HgGa4Sb4Te [R3m, No. 160], [11-20] axis strained uniaxially by -2% | r2SCAN meta-GGA | energy relative to the unstrained cell: 2.937 meV/atom | uniaxial stress, positive in tension: -1.591 GPa
rubidium silver magnesium chloride (Rb3AgMg2Cl8) [P-3m1, No. 164] | HSE06 hybrid DFT | calculated band gap: 5.09 eV
Sn4O(PO4)2 [P21/c], neutral O vacancy, site 4e at 0.46 0.63 0.06, O-rich | r2SCAN meta-GGA | unrelaxed formation energy: 4.95 eV | change of net moment: 0.0 μB
barium metastannate [P21/c, No. 14], 119Sn Mössbauer effect | r2SCAN meta-GGA | isomer shift against CaSnO3 or SnO2 (Sn): 0.30 mm/s | quadrupole splitting (Sn): 1.45 mm/s | field gradient Vzz (Sn): -15.5 ×10²¹ V/m² | field gradient's asymmetry (Sn): 0.91
hexagonal GdInO3(10-10) on a monoclinic As2Se3(010) substrate | r²SCAN+rVV10 | work of separation: 0.433 J/m² | shortest distance across: 2.76 Å | interface dipole: 0.0332 eV
WAs2 [Cmc21], (010) surface, 5.9 Å film | r2SCAN meta-GGA | density of states within about 0.2 eV of the Fermi level: 0.683 states/eV per atom
lanthanum iridium arsenide (LaIrAs) [I41md, No. 109] | PBEsol with spin–orbit coupling | plasma energy: 2.9 eV | root mean square Fermi speed: 0.34 ×10⁶ m/s | states of both spins at Fermi level: 0.57 per eV per atom | electron phonon coupling lambda: 0.84 | transport electron phonon coupling: 0.93 | phonon energy below which half of the transport coupling lies: 8.8 meV; vs experiment: electron–phonon coupling constant 0.58 (by McMillan's formula, review quoting the group's 2014 measurements)
C14H11GdN2O11 [P-1, No. 2] | r²SCAN+rVV10 | hole mass (at 8° from the normal to the bc plane): 5.0 m_e | hole mass (at 16° from the normal to the ac plane): 15 m_e | hole mass (at 18° from c): 32 m_e
Sr6CdSn(BO3)6 [R-3, No. 148] | r2SCAN meta-GGA | electron Frohlich coupling: 3.08 | electron polaron binding: 163 meV | electron polaron mass: 1.1 m_e | hole Frohlich coupling: 10.7 | mean longitudinal polar phonon: 51 meV
KLa2Ga3Ge5As4O2 [P21/m, No. 11] | HSE06 hybrid DFT | calculated band gap: 0.69 eV
copper iridium oxide (Cu3Ir4O12) [Im-3, No. 204] | r²SCAN+U | field gradient Vzz (Cu): -6.27 ×10²¹ V/m² | field gradient's asymmetry (Cu): 0.00 | quadrupole coupling size (Cu): 33.3 MHz | highest NQR line (Cu): 16.7 MHz | field gradient Vzz (O): 8.97 ×10²¹ V/m² | field gradient's asymmetry (O): 0.70
Tl2TiO3 [Pnma] | r2SCAN meta-GGA | static dielectric constant: 14.1
ScPt6Sn intermetallic [Fm-3m, No. 225] | Meep, on r²SCAN | wire-grid extinction ratio at 248 nm: 24.0 dB | wire-grid transmittance at 248 nm: 47 %
Gd0.25Ho0.75TaO4 [P2/c, No. 13], configurationally random alloy | r2SCAN meta-GGA | mean nearest neighbour distances (Gd–O): 2.39 Å | mean nearest neighbour distances (Ho–O): 2.36 Å
Sr3Fe2O7 [I4/mmm] | r²SCAN+U | field gradient Vzz (Fe): -1.62 ×10²¹ V/m² | field gradient's asymmetry (Fe): 0.00
hafnium iron antimonide (HfFeSb) [F-43m, No. 216] | r2SCAN meta-GGA | reflectance (450 nm): 44 % | reflectance (550 nm): 41 % | reflectance (633 nm): 43 % | reflectance (650 nm): 43 %